We ran r²SCAN+rVV10 on vanadium dioxide fluoride (space group Pnma) and found that its mass density is 3.60 g/cm³, its decomposition energy (negative if stable) is 8 meV/atom and its cohesive energy (E_coh) is 5.54 eV per atom.

We ran PBE on KBiHf2O6 (space group Pmc2_1) and found that its mass density is 8.03 g/cm³, its decomposition energy (negative if stable) is -9 meV/atom and its cohesive energy (E_coh) is 6.13 eV per atom.

When Bi2VO5 (space group I4mm) is calculated with r²SCAN+U+rVV10, the mass density is 8.24 g/cm³.

We ran PBEsol on Li7Rh (space group Fm-3m) and found that its mass density is 2.06 g/cm³ and its density of states at the Fermi level is 0.40 per eV per atom.

When Cs2CuHS2 (space group C2/m) is calculated with r²SCAN+rVV10, the mass density is 3.51 g/cm³ and the cohesive energy (E_coh) is 3.27 eV per atom.

When elpasolite caesium sodium bismuth chloride is calculated with r²SCAN, the mass density is 3.689 g/cm³, the average nearest-neighbor distance ⟨dNN⟩ is 2.931 Å, the unit-cell parameter a is 10.86 Å and the mean Na-site bond distance (CN = 6) is 2.727 Å. When it is measured, a = 10.839 Å (cubic double perovskite, single crystal, 300 K, X-ray diffraction).

When CdNi(CN)2 (space group Cm) is calculated with r²SCAN+rVV10, the mass density is 4.40 g/cm³, the decomposition energy (negative if stable) is 419 meV/atom, the cohesive energy (E_coh) is 4.85 eV per atom and the density of states at the Fermi level is 0.21 per eV per atom.

We ran r²SCAN+rVV10 on TlCoS2 (space group R-3m) and found that its mass density is 6.90 g/cm³, its cohesive energy (E_coh) is 3.76 eV per atom and its density of states at the Fermi level is 0.674 per eV per atom.